DFT results

When Ir2Ga9 (Pc) is calculated with r2SCAN, the lattice constant a is 6.440 Å, the lattice constant b is 6.399 Å and the lattice constant c is 8.764 Å. In experiments on it, a = 6.433, b = 6.41, c = 8.807 Å (X-ray diffraction, on the paper's own axes).
We ran HSE06 on Br8Co2RbSc (#12) and found that its theoretical band gap is 3.56 eV.
We ran r2SCAN with HSE06 band edges on a beryllium-for-boron substitution (Be_{B}) in BO3SbSr3 (#194) (at the defect's most favorable μ limit) (remark: further charges may be stable) and found that its formation energy with Fermi level in mid gap is -0.09 eV.
When the (112) surface of TaMo3 (Immm) is calculated with r2SCAN, the surface energy is 3.04 J/m².
When Cu2Al2SeSTe2 (C2) is calculated with PBEsol, the hole mass (harmonic mean over directions) is 0.304 m_e, the shear modulus (Hill average) is 27.91 GPa, the Young's modulus (Hill average) is 73.54 GPa, the Poisson's ratio (Hill average) is 0.317 and the longitudinal speed of sound in a polycrystal is 4.598 km/s.
We ran a photodiode's simulation (drift-diffusion, with HSE06's gap and AMSET on r2SCAN's bands) on Al2MoO6 (#136) and found that its photodiode bandwidth is 2.13 GHz, its bandwidth-efficiency product is 2.13 GHz, its saturation current density is 229.9 A/cm² and its quantum efficiency at 248 nm is 100 %.
When C11H13BrO2Se (#9) is calculated with r2SCAN+rVV10, the electron effective mass is 2.30 electron masses.
We ran r2SCAN on Li4O6PdSn (#5) and found that its gap slope with pressure is 1.8 meV/GPa, its theoretical gap slope with log volume is -0.18 eV, its theoretical least direct gap slope with log volume is -0.76 eV and its hydrostatic bulk modulus is 103 GPa.
We ran r2SCAN on MnNb3S6 (#182) and found that its highest mode slope is 3.9 cm-1/GPa, its highest mode Gruneisen parameter is 0.67, its least Gruneisen parameter of modes from 50 cm-1 is 0.47 and its bulk modulus is 71 GPa.
We ran r2SCAN on full-Heusler Co2SiTi and found that its formation energy is -0.69 eV per atom. Experimentally, Co2SiTi (Fm-3m) has a formation enthalpy of -245.6 kJ/mol (powder, 298 K, high-temperature direct synthesis calorimetry).
We ran r2SCAN on AlGa2N3 (#44) (600 K) and found that its lattice thermal conductivity (a) is 61 W/(m K), its lattice thermal conductivity (b) is 45 W/(m K) and its lattice thermal conductivity (c) is 46 W/(m K).
We ran TASK on HfTi2FeOs2Al6 (Imm2) and found that its theoretical band gap is 0.81 eV.
When TiNi6Ga (P4/mmm) is calculated with r2SCAN, the log moment slope with log volume is 1.76 and the hydrostatic bulk modulus is 209 GPa.
We ran HSE06 on C13H11Br2NO3S2 (#2) and found that its theoretical least direct gap is 2.52 eV and its theoretical band gap with spin-orbit coupling is 2.49 eV.
When AlGeNi4 (#26) is calculated with r2SCAN, the absorption of a small sphere in water (400 to 700 nm) is 22 μm²/μm³ and the absorption of a small sphere in water (700 to 1350 nm) is 4.6 μm²/μm³.
We ran r2SCAN on Ca2Au2Al6Si3 (I4mm) and found that its absorption of a small sphere in water (400 to 700 nm) is 11 μm²/μm³ and its absorption of a small sphere in water (700 to 1350 nm) is 6.0 μm²/μm³.